Calculated properties

r²SCAN run on rock-salt RbF (Fm-3m) finished: high-frequency dielectric constant ε∞ = 2.04, ionic permittivity = 4.06, optical index n = 1.43, Δn = 0.000, R (below Eg) = 0.031, electronic dipole polarizability = 2.75 Å³ per formula unit [measured: electronic permittivity 1.93 (293 K), refractive index 1.396 (at 589 nm, 298 K)]
r²SCAN run on Rh2GaAl (P4/mmm) (remark: metallic, and in good metals electrons carry most of the heat) finished: bulk modulus divided by modulus of rigidity = 2.23, vl = 6.05 km s⁻¹, sound velocity vT (shear mode) = 3.20 km s⁻¹, average sound velocity = 3.58 km s⁻¹, ΘD = 449 K, glass limit of κ_lat = 1.2 W m-1 K-1
HSE run on tetragonal TiMg2O4, interstitial titanium (Ti_i) (remark: further charges may be stable) finished: ε(+4/+3) − Ev = 3.22 eV, Ec − ε(+4/+3) = 2.01 eV, ε(+3/+2) − Ev = 4.05 eV, Ec − ε(+3/+2) = 1.19 eV
r²SCAN run on hexagonal GaW2C (P63/mmc) finished: magnetization M = 0.00 μ_B/atom
r²SCAN+U run on trigonal CoBiSeO6 (P-31c) finished: formation energy from the elements = -1.09 eV per atom
r²SCAN+U run on Sr5Mn3O12F (P63/m) finished: manganese electric field gradient (Vzz) = -1.07 ×10²¹ V/m², Mn quadrupolar asymmetry parameter ηQ = 0.24, magnitude of e²qQ/h at the Mn site = 8.56 MHz, max. NQR freq. (Mn) = 2.54 MHz, fluorine electric field gradient (Vzz) = -0.96 ×10²¹ V/m², F quadrupolar asymmetry parameter ηQ = 0.00
r²SCAN+rVV10 run on hafnium oxide (010) [Pbca]/zinc-blende boron nitride (100) finished: interface separation energy = 5.46 J/m², d_min (film–substrate) = 1.52 Å, interface dipole = -3.29 eV
r²SCAN+rVV10 run on monoclinic RhCuTe4 (P2/m) finished: C46 = 3.5 GPa
r²SCAN run on orthorhombic Al3MoNb12 (Pmmm) finished: formation energy from the elements = -0.20 eV per atom
r²SCAN run on amorphous Al69Si31 oxide (remark: a learned potential made the glass) finished: formation energy per atom = -3.038 eV per atom
DD-RSH-CAM run on cristobalite-type PNO (I212121), neutral phosphorus vacancy (V_P), 48-atom cell finished: calculated HOMO-LUMO energy gap ΔEHL = 2.931 eV, net spin magnetisation per cell = 1 Bohr magnetons, maximum local spin moment = 0.393 Bohr magnetons
r²SCAN+rVV10 with HSE06 band edges run on zinc antimonate (101)/thallium iodide (010) heterojunction finished: valence-band offset (ZnSb2O6 minus TlI) = -2.89 eV
r²SCAN+rVV10 run on Fm-3m NaF(100) on P4mm BaTiO3(100) finished: interface separation energy = 0.697 J/m², d_min (film–substrate) = 2.10 Å, interface dipole = -1.44 eV
HSE06+D3 run on cubic GaN finished: calculated minimum direct band gap = 3.17 eV, calculated electronic band gap Eg with SOC included = 3.16 eV, mass density = 6.25 g/cm3, energy relative to competing phases = 10 meV per atom [measured: band gap 3.3 eV (zincblende, 0 K, direct), band gap 3.23 eV (β, 300 K, direct), density 6.08 g/cm³ (zincblende)]
r²SCAN + SOC run on BaGeS2 (P21/c), electrons finished: Seebeck coefficient at 900 K and a carrier concentration of 1e+18 cm⁻³ = -714 μV/K, Seebeck coefficient at 900 K and a carrier concentration of 1e+19 cm⁻³ = -516 μV/K, Seebeck coefficient at 900 K and a carrier concentration of 1e+20 cm⁻³ = -321 μV/K, Seebeck coefficient at 900 K and a carrier concentration of 1e+21 cm⁻³ = -142 μV/K
r²SCAN shifted to the HSE06 gap run on triclinic AlSrSi5O2N7 (P1) finished: refractive index for 589 nm light polarised at an angle of 43° to the b-axis = 1.88, n (λ = 589 nm, E at 45° to c) = 1.90, refractive index at 589 nm for light polarized at 41° to a = 1.91